First-principles data

1. NaHf₂VF₁₁ (space group #12): DFT-PBE enthalpy of formation -3.4 eV/atom
2. anatase-type SnO2 (space group I41/amd): BLYP ΔE relative to the rutile structure 45.53 meV per atom
3. Cs3TeI (space group R3c): DFT (r2SCAN) enthalpy of formation -1.4 eV/atom
4. ZrTiC (space group #160): LDA (VWN) N(E) within ~0.2 eV of EF 0.559 states/eV per atom, average Fermi velocity 3.141 10⁵ m/s
5. Ta₂CSi (space group #25): DFT (LDA) cell volume per atom 14 Å³/atom
6. Mn6Au2Sn (space group I4/mmm): DFT (r2SCAN) largest local moment 4.04 μB, magnetization 0.00 T, abs((N_↑ − N_↓)/(N_↑ + N_↓)) at EF 0.0 %, magnetic energy difference ΔE = E_other − EFM (lowest-energy other order) -269.6 meV per magnetic atom
7. MnFeO₃ (space group #146): r2SCAN+U largest local moment 3.90 μB, magnetic energy difference ΔE = E_other − EFM (lowest-energy other order) -132.6 meV per magnetic atom
8. InOF (space group Fddd), +2.25% shear strain between [100] and [010]: PET-OMat-S (machine-learned potential) lowest zone-center optical phonon frequency (negative if imaginary) -27.59 cm^-1
9. Ca₃GdMg₄ (space group #229): DFT-PBE largest local moment 7.39 μB, magnetization 0.39 T, abs((N_↑ − N_↓)/(N_↑ + N_↓)) at EF 52 %, magnetic energy difference ΔE = E_other − EFM (lowest-energy other order) 88 meV per magnetic atom
10. WSiC₂ (space group #115), fixed TiSiC₂ cell: DFT-PBEsol N(E) within ~0.2 eV of EF 0.461 states/eV per atom
11. TlPO₃ (space group #62): hybrid DFT (HSE06) calculated energy band gap 5.2 eV
12. Na₂(N₃)(OCN) (space group #160): DFT (r2SCAN) total magnetic moment per atom 0.0 Bohr magnetons per atom
13. BaMg₂F₆ (space group #123): hybrid DFT (HSE06) calculated energy band gap 9.4 eV
14. CuCrF₆ (space group #2): hybrid DFT (HSE06) calculated Eg (direct) 3.08 eV, density 3.71 g/cm^3
15. SrMg₂Au₄ (space group #139): DFT (r2SCAN) total magnetic moment per atom 0.0 Bohr magnetons per atom
16. mixed-valence perovskite CsAuI₃: revPBE+D3(BJ) cell volume per atom 42 Å³/atom [experiment: volume = 41.49 Å³/atom (297 K, diffraction)]
17. wurtzite HgS (space group #186): Stillinger-Weber (force field) ΔE relative to the ZB phase 0.00 meV per atom
18. LaYO₃ (space group #156), +2.25% (10-10) biaxial strain: GW (G0W0 from PBE) calculated lowest direct bandgap 6.077 eV
19. Li₂SiO₃ (space group #36): PET-OMAD-S (machine-learned potential) cell volume per atom 10 Å³/atom [experiment: volume = 9.83 Å³/atom (298 K, diffraction)]
20. YbOs2P2 (space group I4/mmm): DFT (r2SCAN) cell volume per atom 16 Å³/atom
21. Pb₂TiSnO₆ (space group #160), fixed Pb₂ZrSnO₆ cell: DFT-PBEsol calculated lowest direct bandgap 2.305 eV
22. LiHoO₂ (space group #156): hybrid DFT (HSE06) (remark: 4f levels left out) calculated Eg (direct) 6.25 eV
23. ordered In₀.₅Ga₀.₅N (space group #160), [0001] axis strained by +1%, remaining dimensions unchanged: hybrid DFT (HSE06) calculated energy band gap 1.2 eV [experiment: In0.5Ga0.5N (alloy, wurtzite, P63mc): band gap = 1.75 eV (film, 295 K, optical absorption)]
24. delafossite CuAlO₂ (space group #166): DFT (r2SCAN) cell volume per atom 10 Å³/atom [experiment: volume = 10.04 Å³/atom (diffraction)]